Simulation summary

Experimentally, CdSe2Zn (alloy, F-43m) has a band gap of 2.1 eV (experimental value quoted from Adachi's 2009 compilation). Within HSE06@PBE, rhombohedral CdSe2Zn [R3m, no. 160] is found to have a theoretical electronic band gap of 1.43 eV. orthorhombic AlMg2SbTe2 [Imm2, no. 44] was studied in r2SCAN+rVV10, where its magnetic moment equals 0.00 μ_B/atom. Within PBEsol, rocksaline MgMoN2 (under biaxial strain of -2% in the (0001) plane) is found to have an out-of-plane strain ε⊥ for the (0001) orientation of 0.737 %. orthorhombic Ag2LaLuTe4 [Cmm2, no. 35] was studied in r2SCAN+rVV10 (remark: without LO-TO splitting), where its highest-frequency Γ mode without LO–TO splitting equals 152 cm⁻¹.